- V2Fe4Al3 intermetallic (space group P-3m1): DFT (r2SCAN) energy above hull (E_hull) 35 meV atom⁻¹, cohesive energy per atom 4.54 eV/atom, density of states at the Fermi level 0.46 per eV per atom, Sommerfeld parameter γ from the bare DOS at EF 9.81 mJ/(mol K²), D_calc 6.06 g/cm^3
- RuAgO4 (space group P-1): PBEsol+DMFT Sommerfeld coefficient γ 10.248 mJ/(mol K²)
- Y2Sc intermetallic (space group P-62m): DFT (r2SCAN) energy above hull (E_hull) 43 meV atom⁻¹, cohesive energy per atom 4.05 eV/atom, density of states at the Fermi level 0.80 per eV per atom, Sommerfeld parameter γ from the bare DOS at EF 5.67 mJ/(mol K²), D_calc 4.02 g/cm^3
- Ca2Pt2As (space group Immm): DFT (r2SCAN) energy above hull (E_hull) 79 meV atom⁻¹, cohesive energy per atom 4.75 eV/atom, density of states at the Fermi level 0.16 per eV per atom, Sommerfeld parameter γ from the bare DOS at EF 1.85 mJ/(mol K²), D_calc 8.69 g/cm^3, formation energy E_f calculated with spin–orbit coupling (SOC) -1.039 eV/atom
- TaPt2Ni intermetallic (space group Pmmn), (100) facet, 4.4 Å thin film: PBEsol+DMFT Sommerfeld coefficient γ 12.160 mJ/(mol K²)
- Hf2TaAu (space group P4/mmm): DFT (r2SCAN) energy above hull (E_hull) 95 meV atom⁻¹, cohesive energy per atom 6.28 eV/atom, density of states at the Fermi level 0.81 per eV per atom, Sommerfeld parameter γ from the bare DOS at EF 7.64 mJ/(mol K²), D_calc 15.53 g/cm^3, formation energy E_f calculated with spin–orbit coupling (SOC) -0.269 eV/atom
- CoPt3Al4 intermetallic (space group R3): PBEsol+DMFT Sommerfeld coefficient γ 17.856 mJ/(mol K²)
- V2MoSe6 (space group C2/m): r2SCAN+rVV10 energy above hull (E_hull) 85 meV atom⁻¹, cohesive energy per atom 4.30 eV/atom, density of states at the Fermi level 0.18 per eV per atom, Sommerfeld parameter γ from the bare DOS at EF 3.87 mJ/(mol K²), D_calc 6.02 g/cm^3
- Cu2AuGaSe4 (space group I-42m), -2% biaxial strain in the (100) plane: PBEsol+DMFT Sommerfeld coefficient γ 12.184 mJ/(mol K²)
- MgZrPdAl intermetallic (space group F-43m), same cell size and shape as MgZrPdZn: PBEsol+DMFT Sommerfeld coefficient γ 3.936 mJ/(mol K²)
- Sc10Si3Sb3 (space group P-62m): DFT (r2SCAN) energy above hull (E_hull) 24 meV atom⁻¹, cohesive energy per atom 4.74 eV/atom, density of states at the Fermi level 0.67 per eV per atom, Sommerfeld parameter γ from the bare DOS at EF 25.3 mJ/(mol K²), D_calc 4.40 g/cm^3, formation energy E_f calculated with spin–orbit coupling (SOC) -0.867 eV/atom
- Ti4Ru2Fe4Ir2Zn3Ga (space group Fmm2): PBEsol+DMFT Sommerfeld coefficient γ 97.14 mJ/(mol K²)
- ordered Rb2PtAs0.5P0.5 (space group Amm2): r2SCAN+rVV10 energy above hull (E_hull) 15 meV atom⁻¹, cohesive energy per atom 3.30 eV/atom, density of states at the Fermi level 0.19 per eV per atom, Sommerfeld parameter γ from the bare DOS at EF 1.84 mJ/(mol K²), D_calc 6.07 g/cm^3, formation energy E_f calculated with spin–orbit coupling (SOC) -0.509 eV/atom
- Hf3Zr3IrBi2 (space group P-62m): DFT (r2SCAN) energy above hull (E_hull) 0.0 meV atom⁻¹, cohesive energy per atom 5.87 eV/atom, density of states at the Fermi level 0.59 per eV per atom, Sommerfeld parameter γ from the bare DOS at EF 12.42 mJ/(mol K²), D_calc 11.75 g/cm^3, formation energy E_f calculated with spin–orbit coupling (SOC) -0.533 eV/atom
- HfPdSi (hafnium palladium silicide) (space group Pnma): DFT (PBEsol) lowest optical-branch frequency at the BZ center (negative for an imaginary mode) 104.9 cm-1, αV/3 (300 K) 7.909 ×10⁻⁶ K⁻¹, average Grüneisen parameter at 300 K 1.847, CP(T = 300 K) 68.79 J/(mol K), S at 298.15 K 89.25 J/(mol K)
- Hf2TiPd2Cu2As4 (space group Pm): DFT (r2SCAN) energy above hull (E_hull) 68 meV atom⁻¹, cohesive energy per atom 4.74 eV/atom, density of states at the Fermi level 0.38 per eV per atom, Sommerfeld parameter γ from the bare DOS at EF 9.8 mJ/(mol K²), D_calc 9.29 g/cm^3, formation energy E_f calculated with spin–orbit coupling (SOC) -0.662 eV/atom
- V12PbAs3 (vanadium lead arsenide) (space group Fm-3): PBEsol+DMFT Sommerfeld coefficient γ 34.13 mJ/(mol K²)
- SrIr intermetallic (space group Cmcm): DFT (r2SCAN) energy above hull (E_hull) 27 meV atom⁻¹, cohesive energy per atom 4.79 eV/atom, density of states at the Fermi level 0.44 per eV per atom, Sommerfeld parameter γ from the bare DOS at EF 2.08 mJ/(mol K²), D_calc 8.32 g/cm^3, formation energy E_f calculated with spin–orbit coupling (SOC) -0.318 eV/atom
- Ni3Si (space group Fm-3m), on the lattice of Fe3Si: PBEsol+DMFT Sommerfeld coefficient γ 8.752 mJ/(mol K²)
- calcium ferrite-type CaAl2O4 (space group Pnma): r2SCAN, quasi-harmonic to first order, at constant pressure, with the electrons' part, if any CP (r²SCAN, T = 300 K) 123.2 J/(mol K) [measured: CaAl2O4 (P21/c): heat capacity = 118 J/(mol K) (powder, 298 K, adiabatic calorimetry)]
- CoB (cobalt boride) (space group Pnma): PBEsol+DMFT Sommerfeld coefficient γ 0.488 mJ/(mol K²) [measured: Sommerfeld coefficient = 0.66 mJ/(mol K²)]
- Li2SeO4 (space group R-3): DFT (r2SCAN) Cv(50 K) 19.6 J/(mol K), Cv(100 K) 46.9 J/(mol K), Cv(200 K) 93.8 J/(mol K), Cv(298 K) 122.5 J/(mol K), Cv(600 K) 156.8 J/(mol K), Cv(1000 K) 167.3 J/(mol K)
- La3Ga8 (space group Immm): DFT (r2SCAN) energy above hull (E_hull) 0.0 meV atom⁻¹, cohesive energy per atom 3.86 eV/atom, density of states at the Fermi level 0.27 per eV per atom, Sommerfeld parameter γ from the bare DOS at EF 6.9 mJ/(mol K²), D_calc 6.65 g/cm^3
- MgZr2Sn intermetallic (space group P4/mmm): DFT (PBEsol) lowest optical-branch frequency at the BZ center (negative for an imaginary mode) 134.6 cm-1, αV/3 (300 K) 10.13 ×10⁻⁶ K⁻¹, average Grüneisen parameter at 300 K 1.499, CP(T = 300 K) 97.88 J/(mol K), S at 298.15 K 138.60 J/(mol K)
- (110) Heusler NbCo2Ga surface, 4.2 Å thin film: PBEsol+DMFT Sommerfeld coefficient γ 12.472 mJ/(mol K²)
- AuAs (space group Cmcm): DFT (r2SCAN) lowest optical-branch frequency at the BZ center (negative for an imaginary mode) 67.02 cm-1, αV/3 (300 K) 15.53 ×10⁻⁶ K⁻¹, average Grüneisen parameter at 300 K 1.961, CP(T = 300 K) 50.28 J/(mol K), S at 298.15 K 88.32 J/(mol K)
- scheelite-type BaMoO4 (space group I41/a): PET-OMAD-S (machine-learned potential) αV/3 (300 K) 14.05 ×10⁻⁶ K⁻¹, average Grüneisen parameter at 300 K 1.269, CP(T = 300 K) 119.16 J/(mol K), S at 298.15 K 153.66 J/(mol K) [measured: linear thermal expansion coefficient = 8.53 10⁻⁶/K (powder, 298 to 1273 K, high-temperature X-ray diffraction), heat capacity = 114.7 J/(mol K) (298 K), standard entropy = 33 cal/(mol K) (298 K)]
- Hf2NbIn intermetallic (space group P4/mmm): PBEsol+DMFT at 600 K with a fixed double counting percentage of magnetic-ion-derived states at the poorer edge of the DMFT gap Eg, reported as 0 if Eg is zero or set by a wide band 0.00 %, electronic heat capacity coefficient by DMFT 8.76 mJ/(mol K²)
- Heusler Fe2TiAl: DFT (r2SCAN) energy above hull (E_hull) 40 meV atom⁻¹, density of states at the Fermi level 0.57 per eV per atom, Sommerfeld parameter γ from the bare DOS at EF 5.40 mJ/(mol K²), D_calc 6.26 g/cm^3
- Mg2RhAl3 intermetallic (space group R-3m), 15 GPa: PBEsol+DMFT Sommerfeld coefficient γ 3.924 mJ/(mol K²)
- BaAg2In2 intermetallic (space group C2/c): DFT (r2SCAN) energy above hull (E_hull) 61 meV atom⁻¹, cohesive energy per atom 2.85 eV/atom, density of states at the Fermi level 0.55 per eV per atom, Sommerfeld parameter γ from the bare DOS at EF 6.50 mJ/(mol K²), D_calc 6.98 g/cm^3
- RhAgIr6 (space group P4/mmm): PBEsol+DMFT Sommerfeld coefficient γ 25.440 mJ/(mol K²)